Compound	Space group	System	Method	Remark	Result	experimental value
Lu<sub>3</sub>Ga<sub>5</sub>O<sub>12</sub> garnet	-	Mg<sub>Lu</sub>	r2SCAN with HSE06 band edges	further charges may be stable	unpaired electrons (charge 0) 1; unpaired electrons (charge -1) 0.00	-
Mg13 Sc3	Amm2	-	r²SCAN	-	computed band gap 0.00 eV	-
Li1 Pb2 Rb1 S3	Cm	-	r²SCAN	doubtful: it relaxed to a cell whose proportions differ from the given one's by over 8%	static permittivity 21.6	-
Er1 F1 Se1	Pnma	-	r²SCAN	-	volume 20.6 Å³ per atom	volume = 21.06 Å³/atom (diffraction)
MoSi2-type Au<sub>2</sub>Al	-	+0.5% biaxial strain in the (001) plane	DFT-LDA	-	computed band gap 0.00 eV	unstrained Au2Al (phase not stated): band gap = 0 eV (metallic, no gap)
Hf2MoSn	P4/mmm	-	r²SCAN	-	interband ε2 (0.5 eV) 33; interband ε2 (0.75 eV) 27; interband ε2 (1 eV) 25; interband ε2 (1.25 eV) 24; interband ε2 (1.5 eV) 26; interband ε2 (2 eV) 23	-
Ca1 Pd2 Sr1 Zn1	Imm2	-	r²SCAN	-	interband ε2 (0.5 eV) 35; interband ε2 (0.75 eV) 36; interband ε2 (1 eV) 27; interband ε2 (1.25 eV) 18; interband ε2 (1.5 eV) 13; interband ε2 (2 eV) 8.7	-
At1 La1 Na2 O6	R-3	-	r2SCAN shifted to the HSE06 gap	-	refractive index at 589 nm (across c) 2.03; refractive index at 589 nm (along c) 2.02	-
Sb1 Te2	Cmce	121Sb Mössbauer spectrum	r2SCAN+rVV10	-	isomer shift against InSb (Sb) -4.44 mm/s; quadrupole coupling (Sb) 3.37 mm/s; field gradient Vzz (Sb) -7.69 ×10²¹ V/m²; field gradient's asymmetry (Sb) 0.84	-
Ag1 Br4 Co1 Tl1	I-4	-	r2SCAN+U+rVV10	-	nearest neighbours (Co–Br) 2.45 Å; nearest neighbours (Ag–Br) 2.68 Å; nearest neighbours (Tl–Br) 3.25 Å	-
Mn2 O4 Tl1	C2/c	-	HSE	-	computed band gap 0.00 eV	-
BeIn15As15Se	R3m	-	HSEsol	-	computed band gap 0.50 eV	-
ScNiGa2	Cmcm	-	r²SCAN	-	rms displacement along one axis at 298 K (Sc) 0.080 Å; rms displacement along one axis at 298 K (Ni) 0.077 Å; rms displacement along one axis at 298 K (Ga) 0.079 Å	-
Ac3 Mn2 Na1 O9	P-3m1	-	r2SCAN+U	-	mean spins with what they induce (Mn) 3 μB	-
Be3 Cd1 Se2 Te2	R3m	-	MACE-MPA-0 (machine-learned potential)	-	shear modulus (Hill average) 28.71 GPa; Young's modulus (Hill average) 74.45 GPa; elastic constant C11 103.8 GPa; elastic constant C12 40.52 GPa; elastic constant C13 34.48 GPa; elastic constant C33 123.0 GPa	-
Cu4 Ge4 Sr3	Immm	-	r²SCAN	metallic, and in good metals electrons carry most of the heat	electronic thermal conductivity by Wiedemann Franz at 300 K 23 W/(m K); bulk over shear modulus 1.83; longitudinal sound speed 4.48 km/s; transverse sound speed 2.52 km/s; mean sound speed 2.80 km/s; Debye temperature 303 K; minimum lattice thermal conductivity 0.70 W/(m K)	-
Ba2InNbO6	Fm-3m	-	HSE	-	computed least direct gap 5.25 eV; density 6.76 g/cm³; energy above competing phases -55 meV/atom	-
Al1 Ba2 Bi1 Sb1	Pmmn	-	r2SCAN+rVV10	-	net spin moment (with spin-orbit coupling) 0.52 μB per formula unit	-
Al4 Ni3 Pt2	C2/m	-	r²SCAN	-	elastic constant (C46) -4.1 GPa	-
ordered Sn<sub>0.7</sub>Ge<sub>0.3</sub>O<sub>2</sub>	Cmmm	-	r²SCAN	-	density 6.71 g/cm³; energy above competing phases 33 meV/atom; cohesive energy 4.82 eV/atom	-
Al7 Au1 Sr2	P4mm	-	r²SCAN	-	width of hyperbolic range 0.00 eV; mean interband ε2 from 800 to 2500 nm 31	-
C<sub>2</sub>H<sub>12</sub>Cl<sub>4</sub>N<sub>4</sub>O<sub>2</sub>OsS<sub>2</sub>	P-4	-	r2SCAN+rVV10	-	field gradient Vzz (S) 18.4 ×10²¹ V/m²; field gradient's asymmetry (S) 0.39; quadrupole coupling size (S) 30.8 MHz; highest NQR line (S) 15.8 MHz	-
Ba1 Ca2 F6	Immm	-	OFR2	doubtful: it includes the strain energy of another functional's geometry	energy of formation -3.88 eV per atom	-
In4GaPAs4	Imm2	-	r²SCAN	-	lowest optical phonon at the zone centre (negative if imaginary) 45.43 cm⁻¹	-
Au1 H3 Ti3(100)	Pm-3n	top layer half a plane of TiH, then Ti<sub>2</sub>AuH<sub>2</sub>	r²SCAN	-	work function 3.78 eV	-
D8m W<sub>5</sub>Si<sub>3</sub>(100) grown on orthorhombic Sr<sub>3</sub>GeO(010)	-	-	r2SCAN+rVV10	this method failed a lab check: work of separation	work of separation 1.67 J/m²	-
Pb5Zr2Ti3O15	Pmm2	O vacancy, site 2h at 0.5 0.1 0.89	r2SCAN with HSE06 band edges	further charges may be stable	zero phonon line (hole capture at charge 0) 2.48 eV; mean phonon energy (hole capture at charge 0) 44 meV; emission width at 300 K (hole capture at charge 0) 0.56 eV	-
Nb8 Pd1	-	(001) film, about 14 Å thick ({110} on the underlying cubic axes), with Zr for the outermost Nb	GGA-PBEsol	-	density of states within about 0.2 eV of the Fermi level 1.427 states/eV per atom	-
As1 Te1 Y2	R-3m	-	optB88-vdW	-	density of states within about 0.2 eV of the Fermi level 0.396 states/eV per atom; mean Fermi velocity 5.862 10⁵ m/s	-
amorphous Nb<sub>28.57</sub>O<sub>71.43</sub>	-	Cl<sub>i</sub>	HSE	this method missed its lab check; a learned potential made the glass	standard deviation over sites of the vertical level above valence band (charge 0 to -1) 0.32 eV; standard deviation over sites of the vertical level above valence band (charge -1 to 0) 0.11 eV	-
Al3 La3 Mn1 Sn2	P-62m	-	r2SCAN with spin–orbit coupling	-	magnetic anisotropy constant 0.14 MJ/m³	-
O4 Te2 Ti5 Tl1	P4/mmm	-	r²SCAN	-	bulk modulus 79 GPa	-